Ru2Al in Cmcm / r2SCAN meta-GGA / C11 406 GPa / C12 187 GPa / C13 175 GPa / C22 454 GPa / C23 116 GPa / C33 475 GPa
Co2Fe2VO6(PO4) in C2 / r²SCAN+U / G 62 GPa / E-modulus 161 GPa
HgCd2Se3 in Cc / HSE06+SOC / Seebeck coefficient at zero doping and T = 600 K -526 uV/K / Seebeck coefficient at zero doping and T = 900 K -344 uV/K
UCuGa in P63/mmc / r2SCAN meta-GGA / avg. Bader charge (U) 0.90 e / avg. Bader charge (Cu) -0.48 e / avg. Bader charge (Ga) -0.42 e
LiIn in Fd-3m / r²SCAN0 / Debye temperature 308 K
C16H10CdN6S2 in P-1 / HSE06 hybrid DFT / theoretical energy band gap of an isolated layer 2.78 eV
c-BN, -0.5% biaxial strain in the (111) plane / GFN1-xTB (tight binding) / mean atomic volume 5.8 Å3/atom [experimental value: unstrained BN (F-43m): volume 5.91 Å³/atom (diffraction)]
chalcopyrite ZnSnAs2 / rev-vdW-DF2 / K0 56 GPa